Computed values

compound; space group; case; expt.; method; remark; result
monoclinic Pd2Zn13; C2/m, No. 12; -; -; r2SCAN meta-GGA; -; "mean Pd Bader volume 18.1 Å3; mean Zn Bader volume 13.7 Å3"
monoclinic Y2Mo4O15; P2_1/c, No. 14; Mo self-interstitial; -; r2SCAN with HSE06 band edges; -; "unpaired-electron count n_unp at a net charge of +6 0.00; unpaired-electron count n_unp at a net charge of +5 1; unpaired-electron count n_unp at a net charge of +4 2; unpaired-electron count n_unp at a net charge of +3 3; unpaired-electron count n_unp at a net charge of +2 2; unpaired-electron count n_unp at a net charge of +1 1"
TaVB2; Amm2; -; -; r2SCAN meta-GGA; -; "plasma frequency ωp 4.01 eV; Fermi-surface rms average of vF 4.96 ×10⁵ m/s; product of resistivity and mean free path 15.7 ×10⁻¹⁶ Ω m²; lowest free-carrier plasma energy 3.42 eV; Drude plasma energy (maximum over directions) 4.31 eV; figure of merit ρλ along the optimal transport axis 14.0 ×10⁻¹⁶ Ω m²"
tetragonal Sr3O(CO4); I4/mcm, No. 140; S dopant on an O site, Wyckoff position 16l (0.12, 0.62, 0.33); -; r2SCAN with HSE06 band edges; -; "unpaired-electron count n_unp at a net charge of +3 1; unpaired-electron count n_unp at a net charge of +2 0.00; unpaired-electron count n_unp at a net charge of 0 0.00; unpaired-electron count n_unp at a net charge of -2 0.00"
hexagonal Nb4AuC3; P6_3/mmc, No. 194; -; -; r2SCAN meta-GGA; -; elastic shear modulus 91 GPa
hexagonal titanium diboride; -; -; shear modulus = 237 GPa (ceramic), Young's modulus = 570 GPa (ceramic, hot-pressed), Poisson's ratio = 0.11 (ceramic, hot pressed), C11 = 654.5 GPa (single crystal, 300 K, rectangular parallelepiped resonance), C12 = 49 GPa (by resonant ultrasound spectroscopy, on a single crystal), C13 = 95.25 GPa (single crystal, 300 K); optB88-vdW; -; "rigidity modulus μ of the isotropic aggregate 249 GPa; polycrystalline elastic modulus E 562 GPa; isotropic Poisson's ratio 0.127; C11 638 GPa; C12 69.9 GPa; C13 106 GPa"
Cd3BeTe4; I-42m; -; -; HSE06 hybrid DFT; -; net spin moment 0.00 Bohr magnetons per atom
monoclinic Rb2Zn2OSe2; C2/m, No. 12; +2% [100] uniaxial strain; -; r2SCAN meta-GGA; without LO-TO splitting; maximum zone-center phonon frequency (no LO-TO splitting) 625 1/cm
monoclinic Na2Zn2O3; P2_1/c, No. 14; -; -; r2SCAN meta-GGA; -; "crystal density 4.20 g cm⁻³; energy above the convex hull of competing phases 6 meV atom⁻¹; cohesive energy Ec 3.52 eV/atom"
monoclinic LaCuMgS3; P2_1/m, No. 11; temperature: 300 K; -; r2SCAN meta-GGA; -; "v_median of heat carriers along the axis of smallest κ 1.9 km s⁻¹; τ_median of heat carriers along the axis of smallest κ 19 ps"
hexagonal BaPtAl9; P6_3/mmc, No. 194; -; -; r2SCAN meta-GGA; -; N(EF) with SOC 0.26 per eV per atom
trigonal Zr2TiTaS8; P-3m1, No. 164; constrained to the Zr2TiVS8 lattice; -; r2SCAN+D3(BJ); -; D(E) averaged from about 0.4 eV below to about 0.4 eV above EF 0.302 states/eV per atom